With HSE06, we obtain for tetragonal sodium strontium zinc fluoride (NaSrZn2F8) (space group I-4, tetragonal) a computed spin-resolved band gap (one channel) of 7.99 eV.
With r²SCAN, we obtain for hexagonal iridium boride (Ir5B4) (space group P6_3/mmc, hexagonal) a B0 of 317 GPa. When Ir5B4 (I41/a) is measured, the bulk modulus is 310 GPa (powder, synchrotron XRD in diamond anvil cell).
Calculations on holes in Ag2Ti4O9 (space group C2/m) with HSE06 + SOC yield a S (600 K, doping 1e+18 cm⁻³) of 739 μV/K, a S (600 K, doping 1e+19 cm⁻³) of 541 μV/K, a S (600 K, doping 1e+20 cm⁻³) of 342 μV/K and a S (600 K, doping 1e+21 cm⁻³) of 136 μV/K.
Calculations on the junction between CdTe0.4375S0.5625 and Mg0.25Cd0.75Se on ZnTe(001) with HSE06 + SOC yield an Ec(Cd0.75Mg0.25Se) - Ec(CdS0.5625Te0.4375) of 0.0263 eV, an Ev(CdS0.5625Te0.4375) - Ev(Cd0.75Mg0.25Se) of 0.524 eV, a computed energy gap of CdTe0.4375S0.5625 of 1.29 eV and a computed energy gap of Mg0.25Cd0.75Se of 1.84 eV.